Formula, Space group, System, measured, Functional, Remark, Calculated bandgap energy [eV]
Cs₂LiGeCl₅, No. 36, -, -, HSE06 hybrid DFT, -, 3.80
Ba₃CoO₅, No. 140, -, -, HSE06 hybrid DFT, -, 2.07
ScAuGe, No. 186, +0.5% axial strain in the [112̄0] direction, -, HSE06 hybrid DFT, -, 0.00
Au2GeP2, C2/m, -, -, HSE06 hybrid DFT, -, 0.00
K2PtH4, P42/mnm, "(100) surface, 13.9 Å film", -, HSE06 hybrid DFT, -, 4.09
CsHgPd₂F₈, No. 2, -, -, HSE06 hybrid DFT, -, 0.73
LiNbO3-type ZnGeO₃, No. 161, -, -, HSE06 hybrid DFT, -, 3.68
PbZn₄S₄Te, No. 160, lattice parameters set to CdZn₄S₄Te values, -, HSE06 hybrid DFT, -, 0.91
Li₂TeCl₆, No. 162, -, -, HSE06 with spin-orbit coupling, -, 3.11
Sc3RhCo2Ge3, Amm2, "(010) surface, 16.6 Å film", -, HSE06 hybrid DFT, -, 0.00
MgHgGe₂As₄, No. 82, +1.2% axial strain in the [001] direction, -, SCAN, doubtful: the gap is so narrow that the bands may be crossed or inverted, 0.10
Ti5V7, P-3m1, "(10-10) surface, 8.6 Å film", -, HSE12s, -, 0.00
CsRb₃P₂Br₁₀, No. 25, under 0.5 GPa, -, HSE06 hybrid DFT, -, 3.15
FeCo₄Pd₃, No. 139, -, -, DFT (PBEsol), -, 0.00
Ta₂Se, No. 129, (001) in-plane biaxial strain of -2%, "unstrained Ta2Se (P4/nmm): band gap 0 eV (a metal, no gap)", HSE06+D3(BJ), -, 0.00
Ga₃AlN₄, No. 8, -, "Al0.25Ga0.75N (alloy): optical gap 4.2 eV (film, nanostructure, 10 K, approximate absorption edge, waveguide layer in GaN quantum dot heterostructure, photoluminescence excitation)", an optimally tuned hybrid with spin-orbit coupling, -, 4.25